Simulation summary

KLaO2 in R3m by PET-OMat-S (machine-learned potential) → V/N 19.3 Å³ per atom [lab value: KLaO2 (R-3m): volume 18.49 Å³/atom (diffraction)]
BSF in Amm2, no. 38 by r²SCAN+rVV10 → stiffness matrix element C11 254 GPa, stiffness matrix element C12 2.0 GPa, stiffness matrix element C13 3.7 GPa, stiffness matrix element C22 19.1 GPa, stiffness matrix element C23 4.0 GPa, stiffness matrix element C33 23.0 GPa
Lu2GaSbO7 in Imma by r2SCAN → energy above the ground-state hull 12 meV per atom, atomisation energy per atom 5.86 eV/atom, mass per unit volume 8.45 g/cc, formation energy with SOC -2.770 eV/atom
TlS3Cl in R3m, no. 160 by LDA (remark: without LO-TO splitting) → top zone-centre optical mode 528 cm⁻¹
Hf2TiRu in P4/mmm by OFR2 → density of states N(E) averaged over approximately EF ± 0.2 eV 1.242 states/eV per atom, average vF 2.950 10⁵ m/s
MgCdSn2As4 in I-4, no. 82, substitutional Sb on the Sn site (Sb_Sn), site 2d at 0 0.5 0.75, in the growth that favours it most by r²SCAN+rVV10 with HSE06 band edges → formation energy with the Fermi level at midgap 0.54 eV
Y2CoCrO6 in P21/c, no. 14 by HSE06 → maximum magnitude of the atomic-sphere moment μ(Cr) 2.41 μB
Si, Sn–Al complex (Sn_Si–Al_Si) by HSE06 → binding energy Eb (Al_Si′ + Sn_Si^× → (Al_Si-Sn_Si)′, energy released on pairing) -0.07 eV
ordered Mg0.5Zn0.5S in I-42d, no. 122 by r2SCAN → electron polaron coupling constant α 0.729, Eb (electron polaron) 35 meV, electron polaron mass 0.28 m_e, valence-band Fröhlich constant 1.61, E_bind of the hole polaron 77 meV, m* (hole polaron) 1.7 m_e
SnS2 in P63/mmc, no. 194 by r²SCAN+rVV10 → ΔEf -0.49 eV/atom [lab value: SnS2 (hexagonal, P-3m1): formation enthalpy -153.6 kJ/mol (298.15 K)]
Y3Cu4P4O2 in I4/mmm, no. 139 by r2SCAN → shear modulus G 49.4 GPa, Young's modulus 128 GPa, Poisson's ratio (μ) 0.30, mass per unit volume 5.68 g/cc, bulk modulus (K) 105 GPa, A^U 0.45
Ag3Sb11 in Cm, no. 8 by HSEsol → electron effective mass m* 0.25 m_e